Compound & Symmetry & System & Functional & Result & measured \\
\hline
hexagonal LiPd & P-6m2 & - & PET-OMAD-S (machine-learned potential) & shear modulus (Hill average) 40.73 GPa; Young's modulus (Hill average) 106.5 GPa; elastic constant C11 192.0 GPa; elastic constant C12 90.41 GPa; elastic constant C13 35.12 GPa; elastic constant C33 145.7 GPa & - \\
BN & F-43m & at 4 GPa & DFT-PBEsol & shear modulus (Hill average) 395.3 GPa; Young's modulus (Hill average) 892.1 GPa; elastic constant C11 810.7 GPa; elastic constant C12 194.9 GPa; elastic constant C44 467.2 GPa & BN (F-43m) at ambient pressure: Young's modulus 909 GPa (single crystal), C44 480 GPa; BN (cubic (c-BN), F-43m) at ambient pressure: C11 820 GPa; BN (cubic, F-43m) at ambient pressure: shear modulus 409 GPa (isotropic average), C12 190 GPa (298 K) \\